Experimental results

Ba3YRu2O9 (6H perovskite, P63/mmc, Z = 2) by measurement -> unit cell volume 434.4 Å³
FePSe3 (R3, hexagonal axes, 30 atoms per cell, diffraction) by measurement -> unit cell volume 673 Å³
Fe2PO5 (C2/c, 32 atoms per cell, diffraction) by measurement -> unit cell volume 355.2 Å³
PrMgRh (Pnma, Z = 4, diffraction) by measurement -> unit cell volume 261 Å³